Computed values

Compound & Space group & Theory & Zero-point lattice expansion ΔV/V [% of volume] & 300 K volume [Å³ per atom] & Density at room temperature [g/cc] & Static bulk modulus [GPa] & Bulk modulus K at T = 0 K [GPa] & Bulk modulus K at room temperature [GPa] & measured \\
\hline
IrO2 & P42/mnm & DFT (r2SCAN) & 0.61 & 10.69 & 11.61 & 291 & 284 & 282 & volume 10.68 Å³/atom (diffraction), density 11.66 g/cm³ (tetragonal) \\